Computed values

r2SCAN predicts that Gd$_3$CeN$_4$ [P2/c, #13] has a volume per atom of 15.6 Å³ per atom.
r2SCAN+rVV10 predicts that NiAg$_2$O$_2$ [C2/m, #12] has a volume per atom of 11.8 Å³ per atom. As measured, it has a volume of 11.82 Å³/atom (diffraction).
r2SCAN predicts that CrLiKO$_4$ [Pna2$_1$, #33] has a volume per atom of 14.8 Å³ per atom. Experimentally, it has a volume of 15.01 Å³/atom (diffraction).
LDA gives TiAg$_2$Cs$_2$S$_4$ [C222, #21] a volume per atom of 25.6 Å³ per atom. When TiAg2Cs2S4 (P42/mcm) is measured, the volume is 27.35 Å³/atom (153 K, diffraction).